Calculated properties

With optB86b-vdW, we obtain for HoMnO$_3$ in P6$_3$cm a polycrystalline shear modulus G of 73.1 GPa, an isotropic modulus of elasticity E of 191 GPa, a Poisson's ratio of a randomly oriented polycrystal of 0.307, an elastic tensor component C$_{11}$ of 222 GPa, an elastic tensor component C$_{12}$ of 112 GPa and an elastic tensor component C$_{13}$ of 130 GPa.
Calculations on Ni$_3$Sn$_4$ in C2/m with OFR2 yield a polycrystalline shear modulus G of 54.8 GPa, an isotropic modulus of elasticity E of 142 GPa, a Poisson's ratio of a randomly oriented polycrystal of 0.297, an elastic tensor component C$_{11}$ of 204 GPa, an elastic tensor component C$_{12}$ of 76.3 GPa and an elastic tensor component C$_{13}$ of 73.7 GPa. Experiment gives Ni3Sn4 (C2/m) a shear modulus of 45 GPa, a Young's modulus of 133.3 GPa (monoclinic) and a Poisson's ratio of 0.33 (static compression test).
With DFT-PBE, we obtain for rock-salt TaC in Fm$\bar{3}$m a polycrystalline shear modulus G of 220 GPa, an isotropic modulus of elasticity E of 538 GPa, a Poisson's ratio of a randomly oriented polycrystal of 0.225, an elastic tensor component C$_{11}$ of 726 GPa, an elastic tensor component C$_{12}$ of 126 GPa and an elastic tensor component C$_{13}$ of 126 GPa. As measured, it has a shear modulus of 220 GPa (B1, 300 K), a Young's modulus of 560 GPa, a Poisson's ratio of 0.24 (experiment of Brown et al. 1966), a C11 of 550 GPa (B1, single crystal, neutron data) and a C12 of 150 GPa (B1, single crystal, neutron data).
Calculations on Cr in Im-3m with rev-vdW-DF2 yield a polycrystalline shear modulus G of 130 GPa, an isotropic modulus of elasticity E of 325 GPa, a Poisson's ratio of a randomly oriented polycrystal of 0.250, an elastic tensor component C$_{11}$ of 477 GPa, an elastic tensor component C$_{12}$ of 87.2 GPa and an elastic tensor component C$_{13}$ of 87.2 GPa. Experimentally, Cr (Im-3m) has a shear modulus of 115 GPa (293 K, isotropic aggregate), a Young's modulus of 290 GPa (wire), a Poisson's ratio of 0.21 (bcc), a C11 of 339.8 GPa (bcc, 298 K) and a C12 of 67.8 GPa (bcc, single crystal, 298 K, adiabatic).
With optB88-vdW, we obtain for Ca$_4$LaO(BO$_3$)$_3$ in Cm a polycrystalline shear modulus G of 39.8 GPa, an isotropic modulus of elasticity E of 105 GPa, a Poisson's ratio of a randomly oriented polycrystal of 0.325, an elastic tensor component C$_{11}$ of 155 GPa, an elastic tensor component C$_{12}$ of 66.7 GPa and an elastic tensor component C$_{13}$ of 83.3 GPa.
Calculations on A15 Cr$_3$Si with r²SCAN0 yield a polycrystalline shear modulus G of 74.2 GPa, an isotropic modulus of elasticity E of 181 GPa and a Poisson's ratio of a randomly oriented polycrystal of 0.221. Measurements on it find a shear modulus of 137 GPa, a Young's modulus of 351 GPa and a Poisson's ratio of 0.286.
Calculations on Eu in Im$\bar{3}$m with r²SCAN+D3 yield a polycrystalline shear modulus G of 10.0 GPa, an isotropic modulus of elasticity E of 24.9 GPa and a Poisson's ratio of a randomly oriented polycrystal of 0.241. When Eu (bcc, Im-3m) is measured, the shear modulus is 7.9 GPa (300 K), the Young's modulus is 18.2 GPa (298 K) and the Poisson's ratio is 0.152.
Calculations on BaZnF4 in Cmc21 with HSEsol yield a polycrystalline shear modulus G of 27.9 GPa, an isotropic modulus of elasticity E of 73.2 GPa, a Poisson's ratio of a randomly oriented polycrystal of 0.312, an elastic tensor component C$_{11}$ of 147 GPa, an elastic tensor component C$_{12}$ of 46.6 GPa and an elastic tensor component C$_{13}$ of 71.4 GPa.
Calculations on zinc-blende CdS in F$\bar{4}$3m with DFT-PBEsol yield a polycrystalline shear modulus G of 17.6 GPa, an isotropic modulus of elasticity E of 48.3 GPa, a Poisson's ratio of a randomly oriented polycrystal of 0.369, an elastic tensor component C$_{11}$ of 74.4 GPa, an elastic tensor component C$_{12}$ of 54.9 GPa and an elastic tensor component C$_{13}$ of 54.9 GPa. Experimentally, CdS (hexagonal, P63mc) has a shear modulus of 15 GPa (polycrystal, 293 K), a Young's modulus of 42 GPa (293 K, polycrystal average from single-crystal data) and a Poisson's ratio of 0.38 (293 K, polycrystal average from single-crystal data).